[r2SCAN] BeGeN2 (Pna21): density ρ = 4.96 g/cm³, formation energy with respect to competing phases = -161 meV/atom, cohesive energy E_c = 5.08 eV/atom
[r2SCAN] Sr4PtTi3O12 (P4/m), at a temperature of 300 K: lattice thermal conductivity along the a axis within a single 100 nm grain = 3.5 W m-1 K-1, lattice thermal conductivity along the b axis within a single 100 nm grain = 3.5 W m-1 K-1, lattice thermal conductivity κ_L of an individual 100 nm crystallite along the c axis = 3.5 W m-1 K-1
[r2SCAN+rVV10] CrPdAu2 (P4/mmm), neutral Pd-on-Au antisite, 32-atom cell, from the pure elements (remark: doubtful: it includes the strain energy of another functional's geometry): defect formation energy = -0.05 eV
[r2SCAN] Gd3Cu4Sn4 (Immm): σ_abs/V for a small spherical nanoparticle in water at λ = 400–700 nm = 13 μm²/μm³, σ_abs/V for a small spherical nanoparticle in water at λ = 700–1350 nm = 4.8 μm²/μm³
[r2SCAN] Zn3CdSSe2Te (P1), -0.8% uniaxial deformation along [001] (remark: without LO-TO splitting): highest Γ-point phonon frequency = 290 1/cm
[LDA] Mg4As2O (I4/mmm): cell volume per atom = 15.9 Å³/atom
[r2SCAN+U] pyrochlore Lu2V2O7: number of 5d electrons per lutetium atom in filled states = 1.1, DOS-weighted average of E − E_VBM over occupied Lu 5d states = -4.29 eV, number of 4f electrons per lutetium atom in filled states = 14, DOS-weighted average of E − E_VBM over occupied Lu 4f states = -3.15 eV, number of 3d electrons per vanadium atom in filled states = 2.9, DOS-weighted average of E − E_VBM over occupied V 3d states = -3.45 eV
[r2SCAN] Nb5Bi (Cmmm): net magnetic moment μ = 0.00 μB/atom
[r2SCAN+rVV10 shifted to the HSE06 gap] RaB2H6 (R3m): refractive index perpendicular to the c axis at 589 nm = 1.82, refractive index for 589 nm light polarised parallel to the c-axis = 1.79
[r2SCAN] Cu22BeAl4 (F-43m): net magnetic moment μ = 0.00 μB/atom
[r2SCAN] LiCoO2 (Fd-3m): bulk modulus B = 175 GPa; vs expt.: LiCoO2 (R-3m): bulk modulus = 149 GPa (powder, high-pressure X-ray diffraction)
[r2SCAN+rVV10] P6/mmm AlB2 (0001)/P3121 AlAsO4 (0001) junction: smallest cross-interface atomic separation = 1.76 Å, interfacial dipole energy = -0.37 eV
[r2SCAN] Ti2RhZn (Fm-3m): density ρ = 7.278 g/cm³, average distance from each atom to its closest neighbor = 2.694 Å, a-axis length = 6.223 Å, mean Ti-site bond distance (CN = 8) = 2.694 Å
[r2SCAN+rVV10 with HSE06 band edges] ordered Hg0.5Zn0.5Se (I-42d), interstitial Se: ZPL of the conduction-band-to-defect transition (initial charge state +1) = 0.60 eV, relaxation energy for electron capture in charge state +1 = 0.34 eV
[r2SCAN+U] Zn7Ni8FeO16 (R-3m): formation energy = -1.40 eV/atom
[HSE06] Sr2AuO3 (C2/m): theoretical E_g = 2.12 eV